Calculations on N replacing S (NS) in beta-GaS in P6_3/mmc (in the growth environment that most promotes this defect) with r²SCAN+rVV10 with HSE06 band edges yield a formation energy ΔEf with the Fermi level at the center of the bandgap of 1.47 eV. Calculations on Fd-3m LaNi2(100) on top of Pm-3n W(100) with r²SCAN+rVV10 yield a work of separation of 4.61 J/m^2, a shortest nearest-neighbour distance across the interface of 2.47 Å and a Φ(LaNi2) − Φ(W) of -1.69 eV. With r²SCAN+U, scaled to measurement, we obtain for ordered MgSe0.5S0.5 in R-3m a r²SCAN+U emission energy Eem of Mn²⁺ of 1.87 eV. Calculations on ordered In0.5Al0.5Se in Cm with r²SCAN+rVV10 yield a dNN(Al–Se) of 2.36 Å and a dNN(In–Se) of 3.01 Å. With r²SCAN+U, we obtain for barium copper iron fluoride (BaCuFeF7) in C2 a volume per atom of 13.1 Å3/atom. Experimentally, BaCuFeF7 (Cc) has a volume of 13.19 Å³/atom (diffraction). With DFT-HSE06, we obtain for a Te monovacancy (VTe) in zinc-blende CdTe a metastable E(0/+) - E_VBM of 0.62 eV and a metastable donor ionization energy (0/+) of 0.89 eV. Calculations on CeRu4As12 in Im-3 with DFT-r2SCAN yield a bulk modulus B of 137 GPa. Calculations on Mn replacing Zr (MnZr) (next to 4 Mo and 9 Zr) in Zr-Mo compound Zr5Mo in P4/mmm (on 1 of 20 sublattice sites) with r²SCAN+rVV10 yield a ΔE_sub of 0.19 eV.